Yttrium
Ionization energy: 600 kJ/mol

Manganese
Ionization energy: 717 kJ/mol